DFT results

compound, symmetry, functional, site magnetic moment (max.) [μB], magnetic polarization J [T], energy gain of the FM state over the most stable alternative spin configuration [meV per magnetic atom], observed
rhombohedral scandium chromite, #148, r2SCAN+U, 2.44, 0.00, -12, "ScCrO3 (Pnma): ordered moment = 2.7 μB (for Cr, 1.5 K, neutron powder diffraction)"